First-principles data

1. FrAg2CuSe2 (C2/m): HSE06 computed band gap 2.61 eV
2. InAlAsSb (Pmm2), -1.2% (100) biaxial strain: HSE06 computed band gap 1.00 eV
3. K2NaIrH6 (Fm-3m), (110) surface, 5.7 Å film: HISS computed band gap 3.70 eV
4. tetragonal AgGaS2, -1.6% (100) biaxial strain: HSE06 computed band gap 2.32 eV [experimental value: unstrained AgGaS2 (I-42d): band gap 2.58 eV]
5. Ge4SeS3 (P-1): HSE06 computed band gap 1.65 eV
6. Zr2Sn2S5Se3 (P3m1): HSE06+D3 computed band gap 1.28 eV
7. MgMnO2 (R-3m): HSE06 computed band gap 3.60 eV
8. Hf3V3C2N4 (P3m1): HSE06 computed band gap 0.00 eV